Computed values

NaCl-type silver iodide (temperature: 300) was studied in self-consistent phonons (a learned potential corrected by r2SCAN+rVV10, on DFT's structure as the potential relaxed it when warm), where its lowest static phonon frequency in the supercell at room temperature (SCPH, r2SCAN-corrected potential) equals 19 1/cm, its SCPH static frequency of the lowest cell-doubling phonon at room temperature with an r2SCAN-corrected MLIP equals 26 1/cm, its static frequency of the lowest-lying zone-centre optic mode at room temperature by SCPH with an interatomic potential corrected to the r2SCAN level equals 59 1/cm, its static ω of the lowest optical phonon at Γ (if polar, T = 300 K, SCPH, r²SCAN-corrected ML potential) equals 59 1/cm, its σ^A(300 K) from SCPH with the geometry optimized by an r²SCAN+rVV10-corrected ML potential equals 0.49 and its vibrational free energy at room temperature from SCPH with an r2SCAN-corrected potential equals -94.5 meV per atom. Within self-consistent phonons (a learned potential corrected by r2SCAN, on DFT's structure as the potential relaxed it when warm), CsF5Ga2O (space group I41md) (temperature: 300) is found to have a lowest static phonon frequency in the supercell at room temperature (SCPH, r2SCAN-corrected potential) of 35 1/cm, a SCPH static frequency of the lowest cell-doubling phonon at room temperature with an r2SCAN-corrected MLIP of 35 1/cm, a static frequency of the lowest-lying zone-centre optic mode at room temperature by SCPH with an interatomic potential corrected to the r2SCAN level of 52 1/cm, a static ω of the lowest optical phonon at Γ (if polar, T = 300 K, SCPH, r²SCAN-corrected ML potential) of 52 1/cm, a degree of anharmonicity at room temperature (SCPH, machine-learned potential corrected to r2SCAN) of 0.26 and a SCPH volume V at room temperature with an interatomic potential corrected to the r2SCAN level of 14.60 Å³/atom. Within self-consistent phonons (a learned potential corrected by r2SCAN, on DFT's structure as the potential relaxed it when warm), Ca3GeO (space group C2221) (temperature: 300) is found to have a lowest static phonon frequency in the supercell at room temperature (SCPH, r2SCAN-corrected potential) of -20 1/cm, a SCPH static frequency of the lowest cell-doubling phonon at room temperature with an r2SCAN-corrected MLIP of 33 1/cm, a static frequency of the lowest-lying zone-centre optic mode at room temperature by SCPH with an interatomic potential corrected to the r2SCAN level of -20 1/cm, a static ω of the lowest optical phonon at Γ (if polar, T = 300 K, SCPH, r²SCAN-corrected ML potential) of -20 1/cm, a degree of anharmonicity at room temperature (SCPH, machine-learned potential corrected to r2SCAN) of 0.25 and a SCPH volume V at room temperature with an interatomic potential corrected to the r2SCAN level of 21.36 Å³/atom. Experiment gives Ca3GeO (Pm-3m) a volume of 21.14 Å³/atom (diffraction). Within self-consistent phonons (a learned potential corrected by r2SCAN, on DFT's structure as the potential relaxed it when warm), CuS2Sc (space group P3m1) (temperature: 300) is found to have a lowest static phonon frequency in the supercell at room temperature (SCPH, r2SCAN-corrected potential) of 47 1/cm, a SCPH static frequency of the lowest cell-doubling phonon at room temperature with an r2SCAN-corrected MLIP of 47 1/cm, a static frequency of the lowest-lying zone-centre optic mode at room temperature by SCPH with an interatomic potential corrected to the r2SCAN level of 90 1/cm, a static ω of the lowest optical phonon at Γ (if polar, T = 300 K, SCPH, r²SCAN-corrected ML potential) of 90 1/cm, a degree of anharmonicity at room temperature (SCPH, machine-learned potential corrected to r2SCAN) of 0.30 and a SCPH volume V at room temperature with an interatomic potential corrected to the r2SCAN level of 18.36 Å³/atom. Measurements on it find a volume of 18.40 Å³/atom (diffraction).